Calculated properties

[PBEsol] PdTa2Se6 [C2/m]: degree of current spin polarization (negative when minority-spin dominated) = 0.0 %, plasma frequency anisotropy ω_p,max/ω_p,mid = 2.5
[r2SCAN] RhB [P63/mmc]: cell volume per atom = 10.1 Å^3/atom
[GW (G0W0@LDA)] hexagonal diamond Si: computed band-gap energy = 0.99 eV; vs expt.: band gap 1.2 eV (4-layer polytype, optical transmission)
[HSE06@PBE] CdZnTe2 [P-4m2]: computed lowest direct bandgap = 1.724 eV
[HSE06] TaBaPN4 [I-4]: computed E_g^dir = 3.84 eV
[PBE] GaIr5Sc2B2 [P4/mbm]: crystallographic density D_x = 13.98 g/cm^3, energy above the convex hull of competing phases = -127 meV per atom, energy of cohesion = 6.83 eV per atom, density of states at the Fermi level = 0.16 per eV per atom
[r2SCAN] beta-Sn [I41/amd]: crystallographic density D_x = 7.15 g/cm^3, energy of cohesion = 3.13 eV per atom, density of states at the Fermi level = 0.44 per eV per atom; vs expt.: density 7.3 g/cm³ (white tin (β, body-centred tetragonal)), cohesive energy 3.13 eV per atom (0 K)
[PBEsol+DMFT at 600 K with J = 0.2 eV and a fixed double counting] CoTe [P6_3/mmc], j: 0.2, double counting: fixed, kelvin: 600: smaller of the magnetic-ion shares of the valence and conduction band edge states in DMFT, taken as 0 when no gap exists or a wide band sets it = 0.0 %
[r2SCAN] Cr3CoH5 [I4/mcm], no spin: computed band-gap energy = 0.00 eV
[GFN1-xTB (tight binding)] B2NAs [P-4m2], +1% equibiaxial strain in (110): computed band-gap energy = 2.00 eV
[r2SCAN] RbNa3Th2F12 [P3]: crystallographic density D_x = 5.22 g/cm^3, energy of cohesion = 5.30 eV per atom
[r2SCAN] BiKOCl2 [Cmcm]: cell volume per atom = 41.3 Å^3/atom